Simulation summary

1. Mg₄Te₃Se (P4̄m2): DFT-r2SCAN (remark: signs depend on the cell's orientation) d31 (SHG) 8.11 pm/V
2. Zn₃CdSTe₃ (Cm): DFT-PBEsol K0 53 GPa
3. Nb₂Co₂Zn (P4/mbm): DFT-r2SCAN (remark: The state that began with all its spins parallel has moments of quite other sizes, and lies 31 meV per spin above this order in r2SCAN, which is far less than in the model. So its spins don't follow the model, and none of these values can be relied on) Néel temperature 221 K, mean-field ordering temperature 312 K
4. AgZnNiF₆ (C2/c): r²SCAN+U opposite-spin valence band edge below the VBM 0.18 eV, opposite-spin conduction band edge above the CBM 3.44 eV
5. Fe3Si (Pm-3n), double counting: fixed, bands: pbesol, kelvin: 600: PBEsol+DMFT at 600 K with a fixed double counting relative DMFT spectral weight of the magnetic ions at the poorer gap edge (taken as 0 for no gap or a gap set by a wide band) 0.00 %, site-averaged persistent magnetic moment μ_Fe in DMFT 1.41 Bohr magnetons
6. MgZn₃Ti₄O₁₂ (R3): DFT-r2SCAN E_f -2.78 eV atom⁻¹
7. Fm-3m Rb2Se(111) on P-3m1 CaZn2As2(0001): r²SCAN+rVV10 with HSE06 band edges VBO (film relative to the substrate) -0.43 eV, CBO (film relative to the substrate) 0.99 eV
8. 1L-GeSe supported on ZrSiTe: r²SCAN+rVV10 with HSE06 band edges (remark: this method failed a lab check: a barrier's change between two contacts, against spectra) Schottky barrier height for electrons 1.552 eV, Schottky barrier height for holes 0.319 eV
9. Ag₂FeSnSe₄ (Pmn2₁): r²SCAN+rVV10 E(VB) − E(VB−1) in the spin channel of the valence-band maximum 0.00 eV
10. Fm-3m Au(100) on Fdd2 Sr3P4(010): r²SCAN+rVV10 (remark: this method failed a lab check: work of separation) work of separation per unit area 1.29 J m⁻²
11. W₂O₅ (C2/c), -3% (001) biaxial strain: PET-MAD-S 1.6 (machine-learned potential) average volume per atom 11.4 Å³/atom
12. FeRh₂O₆ (P3̄1m): r²SCAN+U mean Bader atomic volume of iron 7.8 Å3, mean Bader atomic volume of rhodium 10.2 Å3, mean Bader atomic volume of oxygen 10.8 Å3
13. CsBeP (P4/nmm): r²SCAN+rVV10 Im ε_inter at ħω = 3 eV 2.8, Im ε_inter at ħω = 5 eV 6.6
14. La₃CrN₅ (I4/mcm), (101)-oriented surface, top layer a half-occupied layer of N, then N and La, from the bulk band edges: DFT-r2SCAN CBM depth below vacuum 3.06 eV
15. rock salt ScSb (Fm3̄m): r²SCAN+rVV10 K0 73 GPa; vs experiment: bulk modulus 58 GPa (powder, synchrotron X-ray diffraction under pressure)
16. CuZnBi (Cmcm), two-dimensional (2D) nanosheet, N = 2 layers: r²SCAN+D3(BJ) (remark: doubtful: the k-mesh, or the interpolation on it, may be too coarse) energy of cleavage 0.45 J m⁻²